| Formula | Symmetry | System | Theory | Remark | Result | experimental value |
|---|---|---|---|---|---|---|
| rhombohedral MgRh2Bi4(10-11) slab | R-3m | 11.6 Å slab | hybrid DFT (HSE06) | doubtful | density of states within about 0.2 eV of the Fermi level 0.503 states/eV per atom | - |
| rhombohedral CoPt | R-3m | at a pressure of 9 GPa | vdW-DF2 | - | density of states within about 0.2 eV of the Fermi level 1.009 states/eV per atom; mean Fermi velocity 4.066 10⁵ m/s; spin polarisation near the Fermi level -64.83 %; largest spin moment on one atom 1.794 μB | CoPt (P4/mmm): ordered moment = 1.7 μB (for Co, on a powder) |
| PtRh3 | Pmm2 | - | HSE12s | - | density of states within about 0.2 eV of the Fermi level 1.217 states/eV per atom; mean Fermi velocity 4.176 10⁵ m/s | - |
| trigonal In2AlPAs2 | P-3m1 | - | hybrid DFT (HSE06) | - | density of states within about 0.2 eV of the Fermi level 0.348 states/eV per atom | - |
| tetragonal Co4Ni4N | I4/mmm | - | MS1 | - | density of states within about 0.2 eV of the Fermi level 0.614 states/eV per atom; spin polarisation near the Fermi level -51.45 %; largest spin moment on one atom 1.695 μB | - |
| trigonal NiCu2 | P-3m1 | +2.25% strain along the [11-20] axis, no transverse cell relaxation | DFT (r2SCAN) | - | density of states within about 0.2 eV of the Fermi level 0.583 states/eV per atom; mean Fermi velocity 4.886 10⁵ m/s; energy relative to the unstrained cell 5.277 meV/atom; uniaxial stress, positive in tension 6.395 GPa | - |
| CoNi2Ge | P4/mmm | - | DFT-PBEsol | - | density of states within about 0.2 eV of the Fermi level 0.933 states/eV per atom; mean Fermi velocity 1.634 10⁵ m/s; spin polarisation near the Fermi level -46.62 %; shear modulus (Hill average) 105.0 GPa; Young's modulus (Hill average) 271.9 GPa; elastic constant C11 315.1 GPa | - |
| MgYAu2Zn2 | P-3m1 | - | DFT (r2SCAN) | - | density of states within about 0.2 eV of the Fermi level 0.430 states/eV per atom | - |